{"formula": "BeTe", "sg": "F4̄3m", "case": "under biaxial strain of +3.6% in the (110) plane", "xc": "PET-MAD-S 1.6 (machine-learned potential)", "volume [Å³ per atom]": 24.0}
{"formula": "SrPbO₂F₂", "sg": "P4̄m2", "xc": "DFT-r2SCAN", "shear modulus [GPa]": 40.8, "Young's modulus [GPa]": 106}
{"formula": "Y2ThSe4", "sg": "Cmmm", "xc": "r2SCAN+rVV10", "least plasma energy over polarisations [eV]": 3.46, "share of sunlight that a flat surface absorbs [%]": 60, "plasmonic quality −ε1/ε2 at 633 nm": 0.00, "reflectance at 633 nm [%]": 9, "transmittance of daylight through a film 200 nm thick [%]": 15, "contrast of the reflectance between polarisations at 633 nm [points]": 7}
{"formula": "Nb2BN", "sg": "Cmcm", "xc": "DFT-r2SCAN", "density [g/cm³]": 7.92, "energy above competing phases [meV/atom]": 29, "cohesive energy [eV/atom]": 7.00, "states at Fermi level [per eV per atom]": 0.25, "experimental value": "density 7.85 g/cm³ (orthorhombic, powder, X-ray density, nitrogen-deficient Nb2BN(1-x), X-ray diffraction)"}
{"formula": "Na₂LiNbF₆", "sg": "P2₁/c", "xc": "DFT-r2SCAN", "volume [Å³ per atom]": 12.1}
{"formula": "RbFe₂Cl₆", "sg": "P6̄m2", "xc": "r2SCAN+U", "volume [Å³ per atom]": 28.6}
{"formula": "ordered WS₀.₅Se₁.₅", "sg": "P2/m", "case": "two-dimensional structure, layer count 1", "xc": "PBE+D3(BJ)", "cleavage energy [J/m²]": 0.57}
{"formula": "MnMoSCl₃", "sg": "C2/c", "xc": "r2SCAN+U", "calculated least direct gap [eV]": 1.84}
{"formula": "NiMnAl₂O₆", "sg": "R3", "xc": "r2SCAN+U", "largest atomic moment [μB]": 2.67, "magnetisation [T]": 0.13, "lead of parallel spins over the best other order [meV per magnetic atom]": -3.4}
{"formula": "BeBrF", "sg": "Cmc21", "xc": "DFT-HSE06", "net moment [μB per atom]": 0.00}
{"formula": "LiPaN2", "sg": "R-3m", "xc": "DFT-r2SCAN", "static permittivity": 29.1}
{"formula": "BN", "sg": "F-43m", "case": "+1.5% biaxial strain in the (001) plane", "xc": "HSE06@PBE", "calculated band gap [eV]": 5.44, "experimental value": "unstrained BN (cubic, F-43m): band gap 6.4 eV"}
{"formula": "LiGeTaO₅", "sg": "Cc", "xc": "DFT-r2SCAN", "net moment [μB per atom]": 0.00}
{"formula": "anti-CdI2-type Ta₂C", "xc": "r2SCAN, quasi-harmonic to first order", "mean linear thermal expansion at 300 K by r2SCAN [10⁻⁶/K]": 4.4, "mean linear thermal expansion from 300 to 1000 K by r2SCAN [10⁻⁶/K]": 5.1, "mean Grüneisen parameter at 300 K by r2SCAN": 1.48, "experimental value": "linear thermal expansion coefficient 7.8 10⁻⁶/K"}
{"formula": "β-Si₃N₄", "case": "initial space group P63/m", "xc": "PET-OMat-S (machine-learned potential)", "volume [Å³ per atom]": 10.6, "experimental value": "volume 10.40 Å³/atom (295 K, diffraction)"}
{"formula": "rock-salt YAs", "xc": "DFT-PBE", "volume [Å³ per atom]": 24.8, "experimental value": "volume 24.21 Å³/atom (diffraction)"}